Within r²SCAN, the (10-1) Na4P4O8N4H4·2H2O surface in C2/c (top layer H, then H, NaO and O) is found to have a perpendicular relaxation of the outermost hydrogen atoms away from the slab's central plane of -0.98 Å.
Within r²SCAN, La2Cu2O2TeS in P4mm is found to have a mean Bader atomic volume of lanthanum of 19.5 Å³, a mean Bader atomic volume of copper of 13.7 Å³, a mean Bader atomic volume of oxygen of 13.2 Å³, a mean Bader atomic volume of tellurium of 33.5 Å³ and a mean Bader atomic volume of sulfur of 23.1 Å³.
Within r2SCAN+rVV10, a film of La4Ti3O12 (10-14) on Ta3N5 (110) is found to have a work per unit area to separate the interface into two free surfaces of 1.68 J m-2, a shortest film–substrate distance of 2.01 Å and an interface dipole potential step ΔV of -1.56 eV.
Within MS1, the (100) YPdAuAg surface in I-4m2 (film thickness 6.2 Å) is found to have a work function of 3.76 eV.
Within r2SCAN+rVV10, Cs2Hg2GeBr4 in I4/mmm is found to have an average net Bader charge per Cs atom of 0.83 e, an average net Bader charge per Hg atom of 0.10 e, an average net Bader charge per Ge atom of 0.82 e and an average net Bader charge per Br atom of -0.67 e.
Within r2SCAN+rVV10, amorphous Ti58Nb42 oxide (remark: a learned potential made the glass) is found to have a gravimetric density of 4.119 g/cm3, a Young's modulus E of 94.417 GPa, a mean coordination of the cations of 5.581, a bond length (mean) of 1.945 Å and a formation energy E_f of -3.079 eV/atom.
Within r²SCAN, Sr2TaN3 in C2/c is found to have an average linear thermal expansion coefficient at 1000 K of 11.0 ×10⁻⁶ K⁻¹.
Within r²SCAN, GeB3 in Imma is found to have a peak center of the strongest Raman line of 118 cm-1, a strongest Raman peak area as % of total spectral area of 33, a Raman scattering efficiency of the most intense mode of 3900 ×10⁻⁹ per cm per sr, a Raman scattering efficiency dS/dΩ summed over all modes of 12000 ×10⁻⁹ per cm per sr and a mean optical dielectric constant of 10.39.
Within r²SCAN, a sheet of Ge2Bi2Se5 (-0.5% biaxial strain in its plane) is found to have a theoretical direct band gap of 0.960 eV.
Within r²SCAN, La2Mg2Ni15 in R-3m is found to have a heat of formation of -0.15 eV/atom.
A Nb antisite on the Sc site in ScNbO4 in Pnc2 was studied in DD-RSH-CAM (remark: further charges may be stable), where its trap level Et − Ev (+2/+1) equals 4.14 eV and its trap depth Ec − Et (+2/+1) equals 1.76 eV.
Sr2AsH in P21/c was studied in r2SCAN+rVV10, where its electric field gradient Vzz at As equals -1.99 ×10²¹ V/m², its EFG asymmetry parameter η at the As site equals 0.58, its magnitude of the As quadrupole coupling constant equals 15.0 MHz, its max. NQR freq. (As) equals 7.90 MHz, its electric field gradient Vzz at H equals -0.097 ×10²¹ V/m² and its EFG asymmetry parameter η at the H site equals 0.87.
Sr4Ag in Pm-3m was studied in vdW-DF2, where its softest optical mode frequency at q = 0 (negative if unstable) equals 37.24 cm-1.
Within r2SCAN with HSE06 band edges, a Sb-for-Ge substitution in LiGeBO4 in I-4 (remark: further charges may be stable) is found to have a ZPL for capture of a valence-band hole (initial charge state -1) of 3.91 eV, a reorganisation energy λ for hole capture by a centre of charge -1 of 1.62 eV, a mean phonon energy of the q → q + 1 hole-capture transition with q = -1 of 60 meV, a lower-bound estimate of the Huang–Rhys parameter S for hole trapping in charge state -1 of 26.8, a classical activation energy for non-radiative capture of a hole by the defect with charge -1 of 0.81 eV and a photoluminescence peak energy for radiative recombination of a valence-band hole with the defect in charge state -1 of 2.29 eV.
Measurements on Ti2CS (P63/mmc) find a shear modulus of 125 GPa (hexagonal 211 MAX phase, ceramic, 300 K, ultrasonic echo-pulse), a Young's modulus of 290 GPa (211 MAX phase), a Poisson's ratio of 0.16 (ultrasonic pulse-echo sound velocities), a density of 4.644 g/cm³ (Ti4C2S2 type, 298 K, theoretical density) and a bulk modulus of 191 GPa (MAX phase). Within r²SCAN, Ti2CS in P63/mmc is found to have a shear elastic modulus of 141 GPa, an elastic modulus of 338 GPa, a ν of 0.20, a volumetric mass density of 4.66 g/cm3, a bulk modulus of 189 GPa and a universal anisotropic index of 0.08.
Ti5Co4Ga in P4/mmm was studied in r²SCAN, where its shear elastic modulus equals 80.0 GPa, its elastic modulus equals 204 GPa, its ν equals 0.28, its volumetric mass density equals 6.55 g/cm3, its bulk modulus equals 153 GPa and its universal anisotropic index equals 0.21.
Ni2PtSi6 in Immm was studied in r²SCAN, where its heat of formation equals -0.36 eV/atom.
A N-for-O substitution in Y4Ti3GeO14 in R-3m (Wyckoff site 18h, x = 0.14, y = 0.86, z = 0.69) was studied in HSE, where its trap level Et − Ev (+3/+2) equals 1.89 eV and its trap depth Ec − Et (+3/+2) equals 2.60 eV.
Within r²SCAN, SrNi6P2 in Cmmm is found to have a D(EF) of 0.65 per eV per atom.
SrAcPd2 in Amm2 was studied in r²SCAN, where its mean Bader atomic volume of strontium equals 20.1 Å³, its mean Bader atomic volume of actinium equals 28.4 Å³ and its mean Bader atomic volume of palladium equals 31.2 Å³.
Within r2SCAN+U+rVV10, Tl2WOF5 in I4mm is found to have an energy above the hull (EAH) of 7 meV/atom and a volumetric mass density of 7.41 g/cm3.
Within r2SCAN+rVV10 with HSE06 band edges, the CuAu3 (100)/MgO (100) interface (remark: this method failed a lab check: a barrier's change between two metals on one substrate) is found to have an n-type Schottky barrier of 3.64 eV and a p-type Schottky barrier of 3.05 eV.
Within r²SCAN, BaLaAu2 in Pmn21 is found to have a 450 nm reflectance of 26 %, a 550 nm reflectance of 49 %, a 633 nm reflectance of 55 % and a 650 nm reflectance of 57 %.
Within r²SCAN, the inner-shell 4f electrons of W atoms in TiW3 in Fm-3m (reference: tungsten, in space group 229) is found to have a binding energy with respect to EF of 30.53 eV, a core-level shift of -0.87 eV, an initial-state shift of -0.79 eV and a final-state part of the XPS binding energy shift of -0.08 eV.